Simulation summary

At the AM05 level, rock-salt lanthanum monosulfide shows a mean atomic volume of 24.9 Å^3/atom. Experimentally, it has a volume of 25.08 Å³/atom (diffraction).

According to r²SCAN+rVV10, Ag2 Au1 Mn1 S4 [I4̄2m, tetragonal] (+0.5% equibiaxial strain in (001)) has a mean atomic volume of 21.2 Å^3/atom.

According to PBEsol+D3(BJ)-ATM, NaTaF6 [Fm-3m] has a mean atomic volume of 18.2 Å^3/atom.

According to GFN1-xTB (tight binding), Al3 In3 N1 P5 [P3m1, trigonal] has a mean atomic volume of 22.3 Å^3/atom.